crystal & case & method & cell volume per atom [Å3/atom] & experiment \\
\hline
AlN & at 3 GPa & DFT (PBEsol) & 10 & AlN (P63mc) at ambient pressure: volume = 10.43 Å³/atom (diffraction) \\